Simulation summary

crystal & space group & system & method & remark & mean atomic volume [Å³/atom] & experiment \\
\hline
RuSr2KO5 & Immm & - & r2SCAN meta-GGA & - & 15.1 & - \\
HfZrRu2Sb2 & P-4m2 & +2.4% uniaxial strain along [110] & DFT (PBEsol) & - & 20.6 & - \\
FeB (iron monoboride) & P-6m2 & +0.75% uniaxial deformation along [1-100] & r2SCAN meta-GGA & - & 8.1 & unstrained FeB (Pnma): volume = 8.23 Å³/atom (300 K, diffraction) \\
Hf2OCl5 & I4/mmm & -1% isotropic strain within the (001) plane & r2SCAN meta-GGA & - & 26.9 & - \\
NiFe7 & Fm-3m & - & r2SCAN meta-GGA & not the ground state & 11.9 & - \\
BP (boron phosphide) & Pa-3 & - & r2SCAN meta-GGA & - & 11.1 & BP (F-43m): volume = 11.77 Å³/atom (diffraction) \\
AcCu2Al3 & P6/mmm & - & r2SCAN meta-GGA & - & 18.5 & - \\
RbNdO2 & R-3m & - & DFT (PBEsol) & - & 17.9 & volume = 18.70 Å³/atom (diffraction) \\
TiP4O12 & Pbcn & - & r2SCAN meta-GGA & - & 13.9 & - \\
YB4 (yttrium tetraboride) & P4/mbm & - & RPBE & - & 10.3 & volume = 10.16 Å³/atom (diffraction) \\
gamma-brass Zn11Fe2 & - & - & r2SCAN meta-GGA & - & 13.6 & - \\
BeNaP & P63/mmc & - & HSE06+D3 & - & 15.9 & - \\
Ga2InB2P5 & R3m & - & PET-OMAD-S (machine-learned potential) & - & 17.3 & - \\
Ba2La2Cu2Fe2O11 & P4mm & - & r²SCAN+U & - & 12.8 & - \\
Au12Cu3V & P4/mmm & - & r2SCAN meta-GGA & - & 16.4 & - \\
AlO (aluminum monoxide) & Immm & - & DFT (PBEsol) & - & 12.5 & - \\